According to hybrid DFT (HSE06), the Ti-H pair (Ti_{Ga}–H_{i}) in monoclinic gallium oxide has a M_tot (q = +2) of 0 μ_B and a M_tot (q = +1) of 1 μ_B.

At the DFT (r2SCAN) level, tetragonal intermetallic CaGaSn2 (P4/mmm, no. 123) shows a Ca 3d projected DOS at the Fermi level (states/eV per Ca atom) of 0.28, a Ga 4s projected DOS at the Fermi level (states/eV per Ga atom) of 0.11, a Ga 4p projected DOS at the Fermi level (states/eV per Ga atom) of 0.28, a Sn 5s projected DOS at the Fermi level (states/eV per Sn atom) of 0.071 and a Sn 5p projected DOS at the Fermi level (states/eV per Sn atom) of 0.38.

At the DFT (r2SCAN) level, Ba3Ga2Si2 (Immm) shows a small-sphere absorption in water over the 400–700 nm range of 12 μm²/μm³ and a small-sphere absorption in water over the 700–1350 nm range of 4.7 μm²/μm³.

According to DFT (r2SCAN), orthorhombic intermetallic Hf2Ti3In3 (Immm, no. 71) has a largest spin magnetic moment in an atom-centered sphere of 1.02 μ_B.

At the DFT (r2SCAN) level, orthorhombic intermetallic SrAuAl2 (Cmcm, no. 63) shows an electric field gradient Vzz at Sr of 6.62 ×10²¹ V/m², an EFG asymmetry (Sr) of 0.92, an absolute value of the nuclear quadrupole coupling constant of strontium of 48.8 MHz, a position of the highest-frequency peak in the strontium NQR spectrum of 7.55 MHz, an electric field gradient Vzz at Al of 2.09 ×10²¹ V/m² and an EFG asymmetry (Al) of 0.12.

At the DFT-PBEsol level, tetragonal lithium zirconium selenide (LiZrSe2) (I41/amd, no. 141) shows a mean atomic volume of 19.2 Å³/atom.

At the r²SCAN+rVV10 level, monoclinic nickel palladium selenide (NiPdSe4) (P2/m, no. 10) shows an electric field gradient Vzz at Ni of 0.88 ×10²¹ V/m², an EFG asymmetry (Ni) of 0.94, an absolute value of the nuclear quadrupole coupling constant of nickel of 3.44 MHz and a position of the highest-frequency peak in the nickel NQR spectrum of 1.96 MHz.

According to DFT (r2SCAN), the 237Np Mössbauer spectrum of BaPtNpO6 (P312) has an isomeric shift of Np referred to NpAl2 of -59 mm/s.

At the r²SCAN+rVV10 level, CsGdZnPo3 (Cmcm) shows a magnitude of ms(Gd) with SOC of 7.00 μ_B.

At the DFT (r2SCAN) level, Hf2BeB3 (Pmm2) shows a net magnetic moment μ of 0.00 Bohr magnetons per atom.

At the r²SCAN+rVV10 level, the (100) surface of LiAgInAlSe4 (I-4) shows an E_surf of 0.70 J m-2.

According to DFT (r2SCAN), Na3HfV2S6 (C2/m) has a mean-field critical temperature of 372 K and a Curie-Weiss temperature θCW of 301 K.

At the DFT (r2SCAN) level, the (101) facet of tetragonal barium silver oxide (BaAg2O2) (I41/amd, no. 141) (terminated by a half-occupied layer of Ag over BaO) shows an out-of-plane displacement of outer silver atoms (positive away from the slab centre) of -0.70 Å.

According to DFT (r2SCAN), AgAsS2 (R-3) has a frequency of the most intense IR-active phonon of 303 cm⁻¹, an intensity of the strongest infrared line of 309 km/mol, a sum of IR intensities of 736 km/mol and a highest polar longitudinal optical phonon frequency of 388 cm⁻¹.

At the hybrid DFT (HSE06) level, a F atom occupying an O lattice site (F_{O}) in triclinic indium tin oxide (In4Sn3O12) (P1, no. 1) (at (0.08, 0.59, 0.91), Wyckoff 1a) (remark: further charges may be stable) shows a (1+/0) defect level above the top of the valence band of 2.75 eV and a (1+/0) defect level below the bottom of the conduction band of 0.00 eV.

According to PET-OMat-S (machine-learned potential), cubic intermetallic Dy2CuAu (Fm-3m, no. 225) has a bulk modulus K of 77 GPa.

At the r²SCAN+rVV10 level, Ba5Bi2O2 (Cc) shows a bulk modulus K of 34 GPa.

At the DFT (r2SCAN) level, Sr2InAl7 (P-4m2) shows a modulus of rigidity of 30.4 GPa, a Young's modulus E of 77.1 GPa, a Poisson ratio of 0.27, a density of 3.45 g/cm^3, a bulk modulus B of 55.2 GPa and a universal elastic anisotropy index of 0.28.

At the DFT (r2SCAN) level, orthorhombic ordered W0.25Mo0.75B (Imm2, no. 44) shows an Im ε_inter at ħω = 3 eV of 13 and an Im ε_inter at ħω = 5 eV of 16.

At the DFT (r2SCAN) level, hexagonal titanium indium antimonide (Ti6InSb2) (P-62m, no. 189) shows a Ti 3d orbital occupancy per atom of 3.0, an occupied Ti 3d band center relative to the Fermi level of -1.32 eV, an In 5s orbital occupancy per atom of 1.2, an occupied In 5s band center relative to the Fermi level of -6.35 eV, an In 5p orbital occupancy per atom of 2.8 and an occupied In 5p band center relative to the Fermi level of -2.25 eV.

At the r²SCAN+U+rVV10 level, CeNiCl6 (P-31m) shows a ⟨q_Bader⟩(Ce) of 2.19 e, a ⟨q_Bader⟩(Ni) of 1.14 e and a ⟨q_Bader⟩(Cl) of -0.56 e.

At the r²SCAN+rVV10 level, Fm-3m PrH2(111) on P63/mcm Zr5Al3C(10-10) shows a separation work of 1.77 J m-2, a smallest cross-interface atomic separation of 1.87 Å and a Φ(PrH2) − Φ(Zr5Al3C) of -1.68 eV.

At the DFT (r2SCAN) level, tetragonal intermetallic Rh2PdIn4 (I4/mmm, no. 139) shows a lightness in the CIE L*a*b* color space of 72, an a* of -1, a b* value of 1 and a chroma C* of 1.

According to DFT (r2SCAN), the (11-23) facet of hexagonal intermetallic SrLaIn (P63/mmc, no. 194) has a WF of 2.75 eV.

At the DFT (r2SCAN) level, orthorhombic intermetallic Ba4CuAg3 (Pmm2, no. 25) shows a plasma frequency of 3.54 eV, a root mean square (RMS) electron velocity on the Fermi surface of 4.75 ×10⁵ m/s, a product of electrical resistivity ρ and carrier mean free path λ of 19.8 ×10⁻¹⁶ Ω m², a min. plasma freq. of 2.67 eV, a maximum plasma frequency of 4.25 eV and a ρ0λ along the best axis of 14.2 ×10⁻¹⁶ Ω m².

At the r²SCAN and r²SCAN+rVV10 level, orthorhombic strontium calcium magnesium arsenide (SrCaMgAs2) (Cmc21, no. 36) shows a largest linear electro-optic coefficient of 2.29 pm/V, a maximum n³r of 48.6 pm/V and a maximum n³r/ε with ε along the applied field of 2.88 pm/V.

At the r²SCAN with HSE06 band edges level, interstitial Ag (Ag_{i}) in orthorhombic yttrium silver selenide (YAgSe2) (P212121, no. 19) (at the defect's most favorable μ limit) shows a formation energy with the Fermi level at midgap of 0.67 eV.

At the DFT (r2SCAN) level, spinel cadmium aluminate ([110]–[001] shear strain: +4.5%) shows an average nearest-neighbor distance of 1.957 Å, a d_min(Al–first shell) of 1.918 Å and a distance from aluminum to the furthest atom in its first coordination sphere of 1.963 Å.

According to r²SCAN+rVV10, amorphous Ge–Sb–Te–Se (24 at.% Ge, 43 at.% Sb, 7 at.% Te and 26 at.% Se) (remark: a learned potential made the glass; this method failed its lab check; its conductivities tend to be low) has a κ at room temperature in the Allen-Feldman model of 0.163 W m-1 K-1 and an α(300 K) of 0.121 mm²/s.

According to DSH, monoclinic monocalcium aluminate (P21/m, no. 11) (biaxial ε∥ = +0.8%, (001) plane) has a calculated band gap Eg of 8.75 eV.

At the DD-PBE0 level, rhombohedral magnesium tin hydride (MgSnH6) (R-3, no. 148) shows a calculated band gap Eg of 2.23 eV.

At the r²SCAN+rVV10 level, monoclinic strontium tellurate (P21/c, no. 14) shows a mean atomic volume of 15.0 Å³/atom. In the lab, SrTeO4 (Pbcn) shows a volume of 15.40 Å³/atom (295 K, diffraction).